{"formula": "Li4BaN2", "sg": "I41/amd", "xc": "r2SCAN shifted to the HSE06 gap", "calculated E_onset − Eg [eV]": 0.44, "direct-transition absorption onset at α = 10 × 10⁴ cm⁻¹ [eV]": 2.62, "direct absorption coefficient at 589 nm [per μm]": 2.3, "ideal solar cell efficiency for a 0.5 μm thick absorber with direct absorption only [%]": 16.5}
{"formula": "Sm₄Si₂O₇S₃", "sg": "I4₁/amd, tetragonal", "case": "at T = 600 K", "xc": "DFT (r2SCAN)", "κph [W/m·K]": 1.0, "phonon thermal conductivity of the isotopically pure crystal [W/m·K]": 1.0, "lattice contribution to the thermal conductivity with 100 nm grains [W/m·K]": 0.95, "thermal diffusivity due to phonons [mm²/s]": 0.41, "isochoric volumetric heat capacity [MJ/(m³ K)]": 2.48, "anharmonic phonon linewidth as a percentage of phonon frequency (weighted by heat capacity)": 6.3}
{"formula": "Bi2S2BrCl", "sg": "Pmm2", "xc": "HSE06+D3", "highest phonon frequency at q = 0 for the cell used in the calculation [1/cm]": 291.5}
{"formula": "C6H5K2NaO7", "sg": "P-1", "case": "S on O's site, site 2i at 0.41 0.09 0.2", "xc": "hybrid DFT (HSE06)", "(+/2+) CTL above the VBM [eV]": 0.50, "(+/2+) CTL below the CBM [eV]": 5.74, "(0/+) CTL above the VBM [eV]": 0.98, "(0/+) CTL below the CBM [eV]": 5.26}
{"formula": "lanthanum nickel copper carbide La₂NiCuC", "sg": "P4/mmm, tetragonal", "xc": "DFT (r2SCAN)", "⟨V_Bader⟩(La) [Å3]": 23.0, "⟨V_Bader⟩(Ni) [Å3]": 17.6, "⟨V_Bader⟩(Cu) [Å3]": 25.9, "⟨V_Bader⟩(C) [Å3]": 13.2}
{"formula": "tetragonal Zr₃GeO₈(101) grown on hexagonal GaN(11-20), lattice match 2", "xc": "r2SCAN+rVV10 with HSE06 band edges", "hole barrier from the film into the substrate [eV]": -1.90, "electron barrier from the substrate into the film [eV]": 0.620}
{"formula": "KHI₂", "sg": "P2₁/c, monoclinic", "case": "gap: HSE06, wavelength: 589, thickness: 500", "xc": "r2SCAN with independent particles and HSE06's gap", "variation of the optical absorption onset with polarisation [eV]": 0.16, "linear absorption coefficient at a wavelength of 589 nm [per μm]": 0.00, "maximum theoretical power conversion efficiency (PCE) of a solar absorber layer 500 nm thick [%]": 0.0, "high-frequency dielectric constant ε∞ in the independent-particle approximation": 3.22, "Abbe coefficient": 19.6}
{"formula": "GeO₂", "sg": "P1, triclinic", "expt.": "GeO2 (rutile, P42/mnm): band gap = 4.68 eV (10 K, optical absorption)", "xc": "DFT (r2SCAN)", "calculated lowest direct bandgap [eV]": 4.07}
{"formula": "intermetallic ScCu₂Al₂", "sg": "I4/mmm, tetragonal", "xc": "DFT (r2SCAN)", "free-carrier plasma frequency [eV]": 6.20, "root-mean-square Fermi velocity [×10⁵ m/s]": 7.01, "interconnect figure of merit ρλ [×10⁻¹⁶ Ω m²]": 9.26, "min. plasma freq. [eV]": 5.80, "largest principal plasma frequency [eV]": 6.40, "best-axis ρλ [×10⁻¹⁶ Ω m²]": 8.62}
{"formula": "Ag2ZnSn", "sg": "I-4m2", "xc": "DFT (PBEsol)", "(ρλ)_avg over directions [10⁻¹⁶ Ω m²]": 9.471, "resistivity–mean free path product in the basal plane [10⁻¹⁶ Ω m²]": 9.384, "polycrystalline Poisson's ratio ν (Hill average)": 0.445, "longitudinal wave velocity of the polycrystalline aggregate [km/s]": 3.346, "polycrystalline transverse sound velocity [km/s]": 1.054, "Debye temperature derived from elastic moduli [K]": 136.6}
{"formula": "AsI₃", "sg": "P-31m, trigonal", "xc": "r2SCAN+rVV10", "first-neighbor distance r(As–I) [Å]": 2.87}
{"formula": "interface of KTaO₃ with K₀.₅Na₀.₅Ta₀.₇₅Nb₀.₂₅O₃, strained to SrTiO₃ (001)", "xc": "a dielectric-dependent hybrid + SOC", "hole barrier from the first layer into the second layer [eV]": -0.078, "calculated energy gap of the first layer [eV]": 3.854, "calculated energy gap of the second layer [eV]": 3.713}
{"formula": "Sr₂ScHO₃", "sg": "P4/nmm, tetragonal", "xc": "DFT (r2SCAN)", "3d orbital population per Sc atom (occupied states)": 1.3, "barycentre of the filled part of the Sc 3d band referenced to the valence band edge Ev [eV]": -2.12, "2p orbital population per O atom (occupied states)": 5.2, "barycentre of the filled part of the O 2p band referenced to the valence band edge Ev [eV]": -1.57, "1s orbital population per H atom (occupied states)": 1.6, "barycentre of the filled part of the H 1s band referenced to the valence band edge Ev [eV]": -1.06}
{"formula": "BaCa3Au2", "sg": "C2/m", "xc": "DFT (r2SCAN)", "C46 [GPa]": -0.8}
{"formula": "calcium nickel ruthenium arsenide CaNiRuAs₂", "sg": "I-4m2, tetragonal", "xc": "DFT (r2SCAN)", "hyperbolic bandwidth [eV]": 0.00, "average interband contribution to Im(ε) in the 800–2500 nm range": 31}
{"formula": "BaRhSbO₆", "sg": "P312, trigonal", "case": "at T = 600 K", "xc": "DFT (r2SCAN)", "κph [W/m·K]": 2.4, "phonon thermal conductivity of the isotopically pure crystal [W/m·K]": 2.4, "lattice contribution to the thermal conductivity with 100 nm grains [W/m·K]": 2.1, "thermal diffusivity due to phonons [mm²/s]": 0.97, "isochoric volumetric heat capacity [MJ/(m³ K)]": 2.49, "anharmonic phonon linewidth as a percentage of phonon frequency (weighted by heat capacity)": 3.8}
{"formula": "ordered BaGa₂.₅Al₁.₅", "sg": "Ibam, orthorhombic", "xc": "DFT (r2SCAN)", "density of electronic states at εF [per eV per atom]": 0.23}
{"formula": "Pd(111) deposited on Hf-terminated aluminium diboride-type HfB₂(0001)", "xc": "r2SCAN+rVV10", "interface spacing [Å]": 2.26}
{"formula": "CaGaO(BO₃)", "sg": "Ccc2, orthorhombic", "case": "native O interstitial (Oᵢ)", "xc": "hybrid DFT (HSE06)", "remark": "further charges may be stable", "(0/+) CTL above the VBM [eV]": 1.64, "(0/+) CTL below the CBM [eV]": 4.21, "(2-/0) CTL above the VBM [eV]": 3.26, "(2-/0) CTL below the CBM [eV]": 2.60}
{"formula": "Co2MnAl", "sg": "P4/mmm", "xc": "DFT (r2SCAN)", "C11 [GPa]": 384, "C12 [GPa]": 52.4, "C13 [GPa]": 146, "C33 [GPa]": 311, "C44 [GPa]": 170, "C66 [GPa]": 69.2}
{"formula": "PdAu3In3Sn3", "sg": "P3m1", "xc": "DFT (r2SCAN)", "450 nm reflectance [%]": 75, "550 nm reflectance [%]": 75, "633 nm reflectance [%]": 74, "650 nm reflectance [%]": 74}
{"formula": "Br as an interstitial at the interface of Ge on Si(001)", "case": "0.84×10¹⁴ per cm²", "xc": "DFT (r2SCAN)", "interface segregation energy E_seg with respect to bulk Si [eV]": -0.41, "interface segregation energy E_seg with respect to bulk Ge [eV]": 0.02}
{"formula": "barium strontium telluride BaSr₅Te₆", "sg": "C2/m, monoclinic", "case": "(1 1 1) surface plane, outermost layer Sr₂Te₂, subsurface BaSrTe₂, from the bulk band edges", "xc": "r2SCAN+rVV10", "VBM depth below vacuum [eV]": 4.71}
{"formula": "intermetallic ZnLaPtAu", "sg": "R3m, rhombohedral", "case": "with the lattice vectors of MgLaPtAu", "xc": "vdW-DF-C09", "density of states within about 0.2 eV of the Fermi energy [states/eV per atom]": 0.462, "mean magnitude of the group velocity on the Fermi surface [10⁵ m/s]": 5.988}